With r²SCAN, we obtain for monoclinic CaRh3Sb2 [C2/m, no. 12] a Ca 3d PDOS at EF (states/eV/Ca atom) of 0.21, a Rh 4d PDOS at EF (states/eV/Rh atom) of 0.55, a Sb 5s PDOS at EF (states/eV/Sb atom) of 0.025 and a Sb 5p PDOS at EF (states/eV/Sb atom) of 0.31.
With r²SCAN, we obtain for rhombohedral Hf2MnAl3 [R-3m, no. 166] an average Bader volume of Hf of 17.1 Å3, an average Bader volume of Mn of 18.8 Å3 and an average Bader volume of Al of 16.2 Å3.
Calculations on cubic Rb2NaAsF6 [Fm-3m, no. 225] with r²SCAN yield an electron DOS effective mass of 4.2 m_e, a 300 K effective density of conduction-band states NC of 2.2e+20 cm^-3, a gap to the next-higher conduction band of 0.36 eV, an effective mass (holes) of 6.3 m_e, a hole DOS mass mdh of 17 m_e and an effective valence band density of states (300 K) of 1.8e+21 cm^-3.
Calculations on trigonal Ta2HfSiC4 [P3m1, no. 156] (lattice parameters set to Ta2TiSiC4 values) with HSE yield a density of states within about 0.2 eV of the Fermi energy of 0.337 states/eV per atom.
Calculations on monoclinic Sr2SnGaSi [Pm, no. 6] with r²SCAN yield a density of states within about 0.2 eV of the Fermi energy of 0.394 states/eV per atom.
Calculations on rhombohedral CaHf4S8 [R-3m, no. 166] with r²SCAN yield a CIELAB lightness L* of 50, an a* coordinate in CIELAB color space of 1, a b* (CIELAB color) of -20 and a CIELAB chroma of 20.
With Boltzmann equation in r2SCAN, we obtain for orthorhombic Ba3AlO5 [Pnma, no. 62] (temperature: 300) a mean relative phonon linewidth at room temperature (r2SCAN) of 3.6 %.
Calculations on triclinic Tl4Nb2S11 [P-1, no. 2] with LAK yield a cell volume per atom of 28.3 Å³/atom. Measurements on it find a volume of 25.44 Å³/atom (diffraction).